Simulation summary

Compound  Symmetry  Case  Method  Remark  Result  observed
Tl₆SnCl₈  R3̄  -  r2SCAN+rVV10  -  electron mass (in the ab plane) 1.6 m_e; electron mass (along c) 0.79 m_e  -
cubic SrTiO3  Pm-3m  -  HSE06  -  calculated least direct gap 3.71 eV  smallest direct gap 3.77 eV (cubic perovskite, single crystal, 300 K, spectroscopic ellipsometry)
Ca4Po3Te  Pm-3m  -  r2SCAN+D3(BJ)-ATM  -  lowest optical phonon at the zone centre (negative if imaginary) 43.15 cm⁻¹; mean electronic relative permittivity 6.596; long-wavelength refractive index (mean over directions) 2.568; birefringence (extraordinary less ordinary index) 0.000  -
Mg₄Sb₂O₉  P3̄c1  Cl-on-O substitution, 12g (0.03, 0.35, 0.91), in the defect's most favourable growth limit  r2SCAN with HSE06 band edges  further charges may be stable  formation energy with Fermi level in mid gap 1.82 eV  -
V₃Pd₇  C2/m  -  r2SCAN  -  largest spin moment within a sphere 1.98 μB  -
Sr₃Bi₂O  Cmcm  -  r2SCAN+rVV10  -  elastic constant (C44) 20.7 GPa; elastic constant (C55) 15.5 GPa; elastic constant (C66) 27.7 GPa  -
Cs₂Fe(SO₄)₂·6H₂O  P2₁/c  -  HSE06  -  calculated band gap 4.31 eV  -
GdHSe  P6̄m2  -  r2SCAN  -  electron density of states mass 0.45 m_e; effective density of conduction states at 300 K 7.5e+18 per cm³; distance to the next conduction band of its spin 0.41 eV; hole mass 0.32 m_e; hole density of states mass 0.40 m_e; effective density of valence states at 300 K 6.4e+18 per cm³  -
C₉H₁₃N₅O₃  P1̄  -  HSE06  -  calculated least direct gap 4.20 eV; calculated band gap with spin-orbit coupling 4.19 eV  -
Tl₂CuCdF₆  I4/mmm  -  r2SCAN+U  -  field gradient Vzz (Tl) 2.45 ×10²¹ V/m²; field gradient's asymmetry (Tl) 0.00; field gradient Vzz (Cu) -24.8 ×10²¹ V/m²; field gradient's asymmetry (Cu) 0.00; quadrupole coupling size (Cu) 132 MHz; highest NQR line (Cu) 66.0 MHz  -
lacunar spinel GaTa₄Se₈ (1 1 1) surface  -  top layer Ta, then 3 Se  r2SCAN  -  work function 3.30 eV  -
NaCoF3  Pnma  -  r2SCAN+U  -  mean Bader charge (Na) 0.91 e; mean Bader charge (Co) 1.54 e; mean Bader charge (F) -0.82 e  -